First-principles data

Task: estimate the r2SCAN+rVV10 result for Na2Te (110) on top of Mg3BN3 (10-10).
Answer: interface separation energy 0.890 J m⁻², smallest cross-interface atomic separation 2.42 Å and interface dipole 0.567 eV

Q: What does SevenNet-0 (machine-learned potential) give for Mn4RhAu3 (space group I4/mmm, No. 139) (remark: not the ground state; without LO-TO splitting)?
A: The highest optical phonon frequency at Γ is 190 1/cm.

Task: estimate the r²SCAN result for Al on Si's site in amorphous Si4O5N2 (mean over sites) (remark: the same calculation in HSE06 failed its lab check in oxides; a learned potential made the glass).
Answer: (0/-) level relative to the valence band maximum 0.41 eV

Q: What does r²SCAN give for La2NbPt3Si4 (space group P-4m2, No. 115)?
A: The average Bader charge of La is 1.60 e, the average Bader charge of Nb is 0.94 e, the average Bader charge of Pt is -1.77 e and the average Bader charge of Si is 0.30 e.

Task: estimate the PBEsol result for Co2WGe2 (space group Fmmm).
Answer: incompressibility 215 GPa

Task: estimate the r2SCAN+U result for VO2 (space group I-4).
Answer: cell volume per atom 22.8 A^3/atom
As measured, VO2 (P21/c) has a volume of 9.84 Å³/atom (diffraction).

Q: What does r²SCAN give for Ba2HfO4 (space group I4/mmm, No. 139)?
A: The formation enthalpy is -3.42 eV per atom.

Q: What does HSE06 give for a film with its surfaces parallel to the (111) planes of VPd3 (t ≈ 11 Å, outermost Pd atoms replaced with Pt)?
A: The electronic density of states near the Fermi level (within about 0.2 eV) is 0.459 states/eV per atom, the spin polarization near E_F is 20.85 % and the largest atomic spin magnetic moment is 2.107 μB.

Task: estimate the r2SCAN and r2SCAN+rVV10 result for AgIn5Se4S4 (space group P-42m, No. 111).
Answer: n_o 2.571 and n (E ∥ c) 2.552

Task: estimate the an optimally tuned hybrid result for P2Cl4 (space group P21/c).
Answer: calculated E_gap 4.14 eV

Q: What does r²SCAN give for Ca4RhAu3 (space group R-3m)?
A: The Fermi-level DOS projected onto Ca 3d orbitals (per eV per Ca atom) is 0.52, the Fermi-level DOS projected onto Rh 4d orbitals (per eV per Rh atom) is 0.27 and the Fermi-level DOS projected onto Au 5d orbitals (per eV per Au atom) is 0.034.

Task: estimate the rev-vdW-DF2 result for a (100)-oriented surface of AgSbS (space group Pnma, No. 62) (18.5 Å thin film) (remark: doubtful: it includes the strain energy of another functional's geometry).
Answer: E_surf 0.35 J m⁻²

Q: What does r2SCAN+rVV10 give for K4Ce3BiSe8 (space group R-3m, No. 166)?
A: The energy above the ground-state hull is 1 meV per atom, the atomisation energy per atom is 4.31 eV per atom and the calculated density is 4.77 g/cm^3.

Task: estimate the r2SCAN+rVV10 result for C24H16Cl2CuN2O4 (space group P-1, No. 2).
Answer: C44 6.2 GPa, C55 11.1 GPa, C66 25.6 GPa, C14 2.3 GPa, C15 5.4 GPa and C16 -13.7 GPa

Q: What does HSE06 give for C on O's site next to Zr on Ga's site in beta-Ga2O3 (space group C2/m)?
A: The (+/-) level relative to the valence band maximum is 3.25 eV and the (+/-) level's depth below the conduction band minimum is 0.93 eV.

Q: What does r²SCAN give for Co3Si (space group Fm-3m, No. 225)?
A: The d(log moment)/d(log volume) is 0.91 and the bulk modulus under hydrostatic loading is 225 GPa.